Calculated properties

Within DFT-HSE06, GdMo16O44 (space group P1) is found to have a largest sphere-integrated Gd moment magnitude of 6.89 μ_B, a largest sphere-integrated Mo moment magnitude of 1.25 μ_B and a largest sphere-integrated O moment magnitude of 0.14 μ_B.

InNiCsF₆ (space group Imma, No. 74) was studied in DFT-HSE06, where its largest sphere-integrated Ni moment magnitude equals 1.75 μ_B.

MoYO₃ (space group Pnma, No. 62) was studied in DFT-HSE06, where its largest sphere-integrated Mo moment magnitude equals 1.62 μ_B.

NiCePH₂ (space group P6₃/mmc, No. 194) was studied in DFT-HSE06, where its largest sphere-integrated Ce moment magnitude equals 0.93 μ_B and its largest sphere-integrated Ni moment magnitude equals 0.24 μ_B.

Within DFT-HSE06, brownmillerite FeMnCa₂O₅ is found to have a largest sphere-integrated Fe moment magnitude of 3.72 μ_B, a largest sphere-integrated Mn moment magnitude of 3.23 μ_B and a largest sphere-integrated O moment magnitude of 0.14 μ_B.

Within DFT-HSE06, C₆H₄CuN₄O₂ (space group P2₁2₁2₁, No. 19) is found to have a largest sphere-integrated Cu moment magnitude of 0.73 μ_B.

Mn₂Na₂Br₇ (space group C2/m, No. 12) was studied in DFT-HSE06, where its largest sphere-integrated Mn moment magnitude equals 4.24 μ_B and its largest sphere-integrated Br moment magnitude equals 0.13 μ_B.

Within DFT-HSE06, CoSiF₆·6H₂O (space group P1̄, No. 2) is found to have a largest sphere-integrated Co moment magnitude of 2.66 μ_B.

MoCsBr₆ (space group C2/c, No. 15) was studied in DFT-HSE06, where its largest sphere-integrated Mo moment magnitude equals 0.81 μ_B.

Within DFT-HSE06, Na3Li3CoF8 (space group C2/m) is found to have a largest sphere-integrated Co moment magnitude of 2.63 μ_B.

Within DFT-HSE06, NiCoV4O12 (space group P1) is found to have a largest sphere-integrated Co moment magnitude of 2.60 μ_B and a largest sphere-integrated Ni moment magnitude of 1.71 μ_B.

V₂NaCsBr₈ (space group R3̄, No. 148) was studied in DFT-HSE06, where its largest sphere-integrated V moment magnitude equals 1.75 μ_B.

Within DFT-HSE06, MoS₃O₉ (space group Cc, No. 9) is found to have a largest sphere-integrated Mo moment magnitude of 1.08 μ_B.

FeCaAs₂O₇ (space group P2₁/c, No. 14) was studied in DFT-HSE06, where its largest sphere-integrated Fe moment magnitude equals 3.39 μ_B.

NiAg₂I₄ (space group Fmm2, No. 42) was studied in DFT-HSE06, where its largest sphere-integrated Ni moment magnitude equals 1.60 μ_B.

PdLiRb₂F₆ (space group I4/mmm, No. 139) was studied in DFT-HSE06, where its largest sphere-integrated Pd moment magnitude equals 0.62 μ_B and its largest sphere-integrated F moment magnitude equals 0.11 μ_B.

Within DFT-HSE06, olivine lithium nickel phosphate is found to have a largest sphere-integrated Ni moment magnitude of 1.74 μ_B. In the lab, LiNiPO4 (Pnma) shows an ordered moment of 2.2 μB (olivine, for Ni).

CuNa₂F₄ (space group P2₁/c, No. 14) was studied in DFT-HSE06, where its largest sphere-integrated Cu moment magnitude equals 0.81 μ_B.

VLiSi₂O₆ pyroxene was studied in DFT-HSE06, where its largest sphere-integrated V moment magnitude equals 1.50 μ_B.

LuCeLi₂F₈ (space group I4̄, No. 82) was studied in DFT-HSE06, where its largest sphere-integrated Ce moment magnitude equals 0.94 μ_B.

Ti₂Te₃ (space group R3̄, No. 148) was studied in DFT-HSE06, where its largest sphere-integrated Ti moment magnitude equals 0.88 μ_B.

Within DFT-HSE06, HgCuLi₂F₈ (space group C2/m, No. 12) is found to have a largest sphere-integrated Hg moment magnitude of 0.35 μ_B and a largest sphere-integrated F moment magnitude of 0.16 μ_B.

Nb₃CoTe₈ (space group P6̄m2, No. 187) was studied in DFT-HSE06, where its largest sphere-integrated Co moment magnitude equals 0.76 μ_B, its largest sphere-integrated Nb moment magnitude equals 0.70 μ_B and its largest sphere-integrated Te moment magnitude equals 0.14 μ_B.

Within DFT-HSE06, CoRbBr₄ (space group I4₁/amd, No. 141) is found to have a largest sphere-integrated Co moment magnitude of 2.88 μ_B and a largest sphere-integrated Br moment magnitude of 0.15 μ_B.